Calculated properties

Formula  Space group  System  measured  Method  Remark  Calculated energy band gap [eV]
Pb₃SnS₂Se₂  R3̄m  -  -  HISS+SOC  -  0.2
CsAlS₂  C2/c  -  -  RS-DDH  -  5.5
LaAgSeSO₈  P3m1  biaxial ε∥ = -2.4%, (0001) plane  -  DFT (r2SCAN)  -  3.1
K3CaHAs2O8  C2/m  -  -  hybrid DFT (HSE06)  -  6.0
Pd2MnSn  Fm-3m  -  -  DFT (r2SCAN)  -  0.0
MnAl2GeO6  R3  on the lattice of MnAl2SnO6  -  HISS  -  5.0
In₄GaAs₅  I4/m  -  In0.8Ga0.2As (alloy, zinc blende, F-43m): band gap 0.56 eV (film, 77 K, photoluminescence)  DFT-LDA  -  0.0
BaIn₂B₂O₇  Cmcm  with the lattice vectors of BaGa₂B₂O₇  -  hybrid DFT (HSE06)  -  4.7
Na₂BaInF₈  P2/m  -  -  hybrid DFT (HSE06)  -  2.6
CuRh₀.₂₆₇In₀.₇₃₃O₂  R3̄m  configurationally random alloy  -  hybrid DFT (HSE06)  -  2.1
WRh3  I4/mmm  at 5 GPa  -  hybrid DFT (HSE06)  -  0.0
Ca₃BN₃  P4/mmm  -  -  DD-r²SCANH  -  1.9
TmHO  P-43m  -  -  hybrid DFT (HSE06)  4f levels left out  4.2
MnCoB₂  Pmc2₁  under 8 GPa  -  hybrid DFT (HSE06)  doubtful: the cell isn't fully relaxed  0.0
LaPd₂Ga  P6₃/mmc  -  -  hybrid DFT (HSE06)  -  0.0
LaCrO₃  Pnma  -  band gap 3.21 eV (powder)  hybrid DFT (HSE06)  -  4.4
Mg₂RuSn  P6₃/mmc  -  -  HSE12s  -  0.0
Ni₂TiSn  Cmcm  -  Ni2TiSn (Heusler, Fm-3m): band gap 0 eV (a metal, no gap)  hybrid DFT (HSE06)  -  0.0
YAu₃  P6₃/mmc  -  -  hybrid DFT (HSE06)  -  0.0
TlSe-type InGaSe₂  -  uniaxial strain ∥ [110]: +1.6%  -  BEEF-vdW  -  0.2
Ca3AuGa3  C2/m  -  -  DFT (r2SCAN)  -  0.0
MnCr₂S₄  C2/m  -  -  hybrid DFT (HSE06)  -  1.9
Pd2B  I4/mcm  -  -  BLYP  -  0.0
BaSr₂O₃  Immm  -  -  hybrid DFT (HSE06)  -  3.9